With r2SCAN+rVV10 with HSE06 band edges, we obtain for the sodium chloride (100) [Fm-3m]/gallium phosphide (100) [F-43m] heterojunction a valence band lineup (NaCl measured from GaP) of -3.36 eV and a conduction band lineup (NaCl measured from GaP) of 1.11 eV.
Calculations on FeScGeSe<sub>5</sub> [P-1] with r2SCAN+rVV10 yield a calculated density of 4.73 g/cm^3, an energy relative to competing phases of 68 meV per atom and a cohesive energy of the solid of 4.12 eV/atom.
With HSE06+SOC, we obtain for In0.0625Al0.9375As0.4375Sb0.5625/CdSe on CdSe(110) a valence band lineup (In<sub>0.0625</sub>Al<sub>0.9375</sub>As<sub>0.4375</sub>Sb<sub>0.5625</sub> measured from CdSe) of 1.066 eV, a calculated E<sub>g</sub>(In<sub>0.0625</sub>Al<sub>0.9375</sub>As<sub>0.4375</sub>Sb<sub>0.5625</sub>) of 1.440 eV and a calculated E<sub>g</sub>(CdSe) of 1.387 eV.
Calculations on CaPtGa<sub>2</sub> [Cmcm] with r²SCAN yield an elastic stiffness C44 of 34.5 GPa, an elastic stiffness C55 of 64.7 GPa and an elastic stiffness C66 of 27.9 GPa.
With HSE06, we obtain for ScCu2Sn3 [P6/mmm] (on the lattice of ScCu2Al3) a calculated electronic band gap of 0.00 eV.
With PBEsol, we obtain for C40 CrSi<sub>2</sub> (remark: without LO-TO splitting) a highest optical phonon frequency at Γ of 483 cm⁻¹. Measurements on it find a highest zone-centre phonon of 456 cm⁻¹ (single crystal, 295 K, circularly polarised Raman).
With r2SCAN+SOC, we obtain for ordered Mg<sub>0.125</sub>Cd<sub>0.875</sub>Te [F-43m] an intrinsic conductivity normalised by the relaxation time τ at 600 K of 4.9e-05 ×10¹⁸ per Ω m s and an intrinsic conductivity normalised by the relaxation time τ at 900 K of 0.0037 ×10¹⁸ per Ω m s.
With r2SCAN with HSE06 band edges, we obtain for a chlorine-on-sulfur substitution in Sr<sub>2</sub>P<sub>2</sub>S<sub>6</sub> [P2<sub>1</sub>/c] (site 4e at 0.36 0.5 0.26, in the growth that favours it most) (remark: further charges may be stable) a defect formation energy E^f for a mid-gap Fermi level of 1.55 eV.
With r2SCAN+rVV10, we obtain for BaAg<sub>2</sub>S<sub>2</sub> [I4<sub>1</sub>/amd] a Pugh's ratio B/G of 2.90, a longitudinal sound velocity of 3.38 km s⁻¹, a sound velocity v<sub>T</sub> (shear mode) of 1.64 km s⁻¹, an average sound velocity of 1.85 km s⁻¹, a Debye characteristic temperature of 185 K and a minimum phonon thermal conductivity of 0.42 W m-1 K-1.
Calculations on Ba<sub>2</sub>AgPuO<sub>6</sub> [C2/m] with r²SCAN yield a density of states effective mass for electrons of 6.1 m_0, an effective conduction band density of states (300 K) of 3.8e+20 per cm³, a separation between the lowest conduction band and the next one of the same spin of 0.01 eV, a m<sub>h</sub>* of 3.8 m_0, an effective hole mass for density of states calculations of 5.6 m_0 and a hole effective density of states (Nv) at 300 K of 3.3e+20 per cm³.
With r2SCAN+rVV10, we obtain for Rb<sub>2</sub>SnTeSe<sub>2</sub> [P-1] an enthalpy of formation of -0.99 eV/atom.
Calculations on the (100) surface of ScMoO4F [Pnma] with r²SCAN yield a surface IP of 8.85 eV.
Calculations on RuB<sub>2</sub> [R-3m] (spin-orbit: if heavy) with isotropic Eliashberg theory in r2SCAN yield a r2SCAN superconducting transition temperature from isotropic Eliashberg theory including any spin-orbit correction of 17.3 K.
Calculations on BS [R3m] with r2SCAN+rVV10 yield a calculated smallest direct band-gap energy E<sub>g</sub>,dir of 3.42 eV.
With r²SCAN, we obtain for Ti<sub>2</sub>ON<sub>2</sub> [P1] an enthalpy of formation of -2.13 eV/atom.
Calculations on SrRhZnIn(11-20) [R3m] (4.4 Å film) with r²SCAN yield a γ<sub>surf</sub> of 0.82 J/m2.
Calculations on VAu<sub>4</sub> [I4/mmm] (+3% biaxial strain in the (001) plane, other dimensions held) with rSCAN yield a mean density of states in a window of roughly ±0.2 eV centred on E<sub>F</sub> of 0.676 states/eV per atom.
Calculations on electrons in VOF<sub>3</sub> [P2<sub>1</sub>/c] with HSE06+SOC (remark: The electrons are so heavy that they may hop rather than move in bands, which the calculation assumes) yield a maximum PF/τ at 300 K of 3.6 ×10¹⁰ W/(m K² s), a maximum PF/τ at 600 K of 2.5 ×10¹⁰ W/(m K² s) and a maximum PF/τ at 900 K of 2.1 ×10¹⁰ W/(m K² s).
Calculations on AuYO2 [C2/m] (on the lattice of AuBiO2) with PBEsol (remark: doubtful) yield an orientationally averaged effective hole mass (harmonic average) of 1.150 m_0.
Calculations on C<sub>16</sub>H<sub>12</sub>CuN<sub>8</sub> [C2/c] with r2SCAN+rVV10 yield a density of states effective mass for electrons of 14 m_0, an effective conduction band density of states (300 K) of 1.3e+21 per cm³, a separation between the lowest conduction band and the next one of the same spin of 0.00 eV, an E<sub>CBM</sub>(opposite spin) − E<sub>CBM</sub> of 1.69 eV, a m<sub>h</sub>* of 19 m_0 and an effective hole mass for density of states calculations of 6.4 m_0.
With r²SCAN, we obtain for LaNbO<sub>4</sub> [P2/c] an average self-force constant of La of 199 N/m, an average self-force constant of Nb of 544 N/m and an average self-force constant of O of 197 N/m.
With r²SCAN, we obtain for BaAuGa2 [R-3m] a gallium 4p occupation number per atom of 2.5 and a centroid of the occupied Ga 4p PDOS (E<sub>F</sub> = 0) of -2.61 eV.
Calculations on K2CdSnI6 [R3] (-1% biaxial strain in the (0001) plane) with MGGAC yield an orientationally averaged effective hole mass (harmonic average) of 0.809 m_0.
Calculations on V2O(BO3) [P21/c] with r2SCAN+U (remark: metallic, and in good metals electrons carry most of the heat) yield a Pugh's ratio B/G of 2.62, a longitudinal sound velocity of 7.76 km s⁻¹, a sound velocity v<sub>T</sub> (shear mode) of 3.90 km s⁻¹, an average sound velocity of 4.38 km s⁻¹, a Debye characteristic temperature of 610 K and a minimum phonon thermal conductivity of 1.9 W m-1 K-1.